Calculated properties

At the r²SCAN+rVV10 level, In2GaBi (space group P4/mmm) shows a mean net atomic charge of In from Bader analysis of 0.11 e, a mean net atomic charge of Ga from Bader analysis of -0.01 e and a mean net atomic charge of Bi from Bader analysis of -0.20 e.
At the HSE06 level, hexagonal InGaO3 (space group P63/mmc) (+2.25% shear strain between [0001] and [11-20]) shows a calculated electronic band gap of 3.3 eV. In the lab, unstrained InGaO3 (β-Ga2O3 type, C2/m) shows a band gap of 3.3 eV (approximate).
According to HSE06, Li2Pb2S3 (space group C2/m) has a formation energy from the elements of -0.9 eV per atom.
At the PBEsol+DMFT level, FePt3Ni8 (space group P2/m) shows a largest long-lived d-shell local moment in the paramagnetic state of 2.644 Bohr magnetons and a max. d-shell μ_inst of 2.854 Bohr magnetons.
According to r²SCAN with spin–orbit coupling, p-type conduction in rhodium triphosphide (space group Im-3) (remark: The undoped crystal's own electrons and holes change the coefficient by 10 μV/K or more up to 10²⁰ per cm³ at 300 K, up to 10²⁰ at 600 K and up to 10²⁰ at 900 K, and the second set's often at heavier doping and lower temperature too. Those values, of which some even have their sign reversed, hang on the overlap, and on giving electrons and holes the same relaxation time. r2SCAN can close a real gap. HSE06 gives these bands no gap) has a thermopower at 300 K for a doping level of 1e+18 cm⁻³ of -25 uV/K, a thermopower at 300 K for a doping level of 1e+19 cm⁻³ of -23 uV/K and a thermopower at 300 K for a doping level of 1e+20 cm⁻³ of 5 uV/K.
At the r²SCAN shifted to the HSE06 gap level, TlSc2IO8 (space group Cmmm) shows a zero-frequency electronic refractive index of 2.03, a high-frequency dielectric constant ε∞ of 4.10, a real part of the complex refractive index at 589 nm of 2.08, a double refraction at long wavelengths of 0.144, a 589 nm birefringence of 0.167 and a Vd of 28.
At the LAK level, a PtPdTe2Se2(010) slab (space group Pc) (19.6 Å film) shows an E_vac − EF of 4.5 eV.
According to r²SCAN with spin–orbit coupling, p-type conduction in AgBiP2S6 (space group P-1) (remark: The undoped crystal's own electrons and holes change the coefficient by 10 μV/K or more up to 10¹⁸ per cm³ at 900 K, and the second set's often at heavier doping and lower temperature too. Those values hang on the gap, and on giving electrons and holes the same relaxation time. r2SCAN usually makes a gap too narrow. HSE06 gives these bands a gap of 1.56 eV) has a thermopower at 900 K for a doping level of 1e+18 cm⁻³ of 453 uV/K, a thermopower at 900 K for a doping level of 1e+19 cm⁻³ of 509 uV/K, a thermopower at 900 K for a doping level of 1e+20 cm⁻³ of 314 uV/K and a thermopower at 900 K for a doping level of 1e+21 cm⁻³ of 118 uV/K.
According to HSEsol, Cs2P3 (space group Fmmm) has a formation energy from the elements of -0.5 eV per atom.
At the mBEEF level, HfTaSb2 (space group P21) shows a volume per atom of 20 Å³/atom.
At the r2SCAN level, Pt3Ni3Cd2 (space group Pmmm) shows a magnetic moment per atom of 0.3 μB per atom.
According to r2SCAN, Sc2Pt2Zn (space group P4/mbm) has an electronic DOS at the Fermi energy of 0.69 per eV per atom.
According to r2SCAN, CaLa2Sc (space group P4/mmm) has a main component Vzz of the EFG tensor at Ca of -0.80 ×10²¹ V/m², an EFG asymmetry parameter η at the Ca site of 0.00, a magnitude of the Ca quadrupole coupling constant of 0.792 MHz, a Ca NQR frequency ν_NQR (highest line) of 0.170 MHz, a main component Vzz of the EFG tensor at La of 1.49 ×10²¹ V/m² and an EFG asymmetry parameter η at the La site of 0.00.
According to r2SCAN, DyRhBi (space group P-62m) has a main component Vzz of the EFG tensor at Bi of 20.6 ×10²¹ V/m², an EFG asymmetry parameter η at the Bi site of 0.78, a magnitude of the Bi quadrupole coupling constant of 210 MHz and a Bi NQR frequency ν_NQR (highest line) of 33.2 MHz.
According to WC, RbLiZnO2 (space group P3m1) has a volume per atom of 13 Å³/atom.
According to r2SCAN, ZrNi6Al6 (space group Immm) has a Zr magnetic moment of 0.03 Bohr magnetons.
At the LDA level, AgAl3 (space group Pmmm) (on the lattice of NiAl3) shows a lowest zone-center optical phonon frequency (negative if imaginary) of 146.4 cm^-1.
According to r2SCAN, Hf4CoAg (space group P4/mmm) has a volume per atom of 19 Å³/atom.
According to r²SCAN+U, V2SiO4 (space group Fd-3m) (temperature: 300) (remark: without scattering by spins) has a lattice thermal conductivity along the most conductive direction at 300 K (BTE, r2SCAN+U) of 42.46 W m-1 K-1, an average κL at 300 K without isotope scattering (r2SCAN+U, phonon BTE) of 42.56 W m-1 K-1, an a-axis lattice thermal conductivity κ_lat at 300 K (r2SCAN+U, phonon BTE) of 42.46 W m-1 K-1, a lattice thermal conductivity along the b axis at 300 K (BTE, r2SCAN+U) of 42.46 W m-1 K-1 and a c-axis lattice thermal conductivity at 300 K from the Boltzmann transport equation with r2SCAN+U of 42.46 W m-1 K-1.
According to r²SCAN+rVV10 with HSE06 band edges, tetragonal TlInTe2(110)/rhombohedral InSe(0001) has a valence band step from InSe to TlInTe2 of 1.14 eV and a conduction band step from InSe to TlInTe2 of 0.92 eV.
At the r2SCAN level, HfTa2C3 (space group Immm) shows a mass density of 13.87 g/cc, an E_compound − E_competing phases of 4 meV/atom, a crystal binding energy relative to isolated atoms of 8.37 eV per atom and a DOS at EF of 0.26 per eV per atom.
At the r2SCAN level, Au2ZnGa (space group C2/c) shows a plasma energy of 6.86 eV, an rms electron group velocity at EF of 10.9 ×10⁵ m/s, a bulk resistivity × electron mean free path of 11.9 ×10⁻¹⁶ Ω m², a minimum plasma frequency of 6.59 eV, a plasma frequency along the direction where it is highest of 7.26 eV and a ρ0λ along the best axis of 11.0 ×10⁻¹⁶ Ω m².
At the r2SCAN level, Lu3PSe2 (space group P-3m1) shows a shortest Lu–P bond length of 2.69 Å and a shortest Lu–Se bond length of 2.80 Å.
At the r²SCAN+rVV10 level, Sr3Ga2As4 (space group C2/c) (at 300 K) shows a phononic part of the thermal conductivity for heat flow along the crystallographic a axis of 1.8 W m-1 K-1, a LTC along the b-axis of 2.0 W m-1 K-1 and a κL,c of 1.6 W m-1 K-1.
According to r2SCAN, VNi4Al3 (space group P4/mmm) has an elastic shear modulus of 78.0 GPa, an elastic modulus of 205 GPa, a transverse contraction ratio of 0.31, a mass density of 6.41 g/cc, a bulk modulus of elasticity of 181 GPa and a universal anisotropy factor AU of 1.9.
At the r2SCAN level, Zr2Ni2IrPtAl2 (space group P-4m2) shows a main component Vzz of the EFG tensor at Zr of -1.21 ×10²¹ V/m², an EFG asymmetry parameter η at the Zr site of 0.11, a magnitude of the Zr quadrupole coupling constant of 5.15 MHz, a Zr NQR frequency ν_NQR (highest line) of 1.54 MHz and a main component Vzz of the EFG tensor at Al of -0.39 ×10²¹ V/m².
According to r2SCAN, Dy4PdGa12 (space group Im-3m) has a C11 of 166 GPa, a C12 of 49.5 GPa and a C44 of 61.8 GPa.
According to r2SCAN, CaAgF3 (space group Pnma) has a main component Vzz of the EFG tensor at Ag of -4.46 ×10²¹ V/m², an EFG asymmetry parameter η at the Ag site of 0.27, a main component Vzz of the EFG tensor at Ca of 1.28 ×10²¹ V/m², an EFG asymmetry parameter η at the Ca site of 0.05, a magnitude of the Ca quadrupole coupling constant of 1.27 MHz and a Ca NQR frequency ν_NQR (highest line) of 0.271 MHz.
According to r2SCAN, SrHfF6 (space group Cmme) has a volume per atom of 14 Å³/atom. Measurements on SrHfF6 (P21/c) find a volume of 15.94 Å³/atom (293 K, diffraction).
At the r2SCAN level, a Ti2WRe5(01-18) slab (space group R-3m) shows a γ_surf of 3.2 J/m^2.
At the HSE06 level, a Ca3As4(101) slab (space group Fdd2) (top layer As, then As and 2 Ca, from the bulk band edges) shows a CBM depth below vacuum of 3.1 eV.
According to r2SCAN, Ba3Cu2P4 (space group C2/m) has a mean Bader basin volume V_Bader of Ba of 26.2 Å³, a mean Bader basin volume V_Bader of Cu of 16.8 Å³ and a mean Bader basin volume V_Bader of P of 23.9 Å³.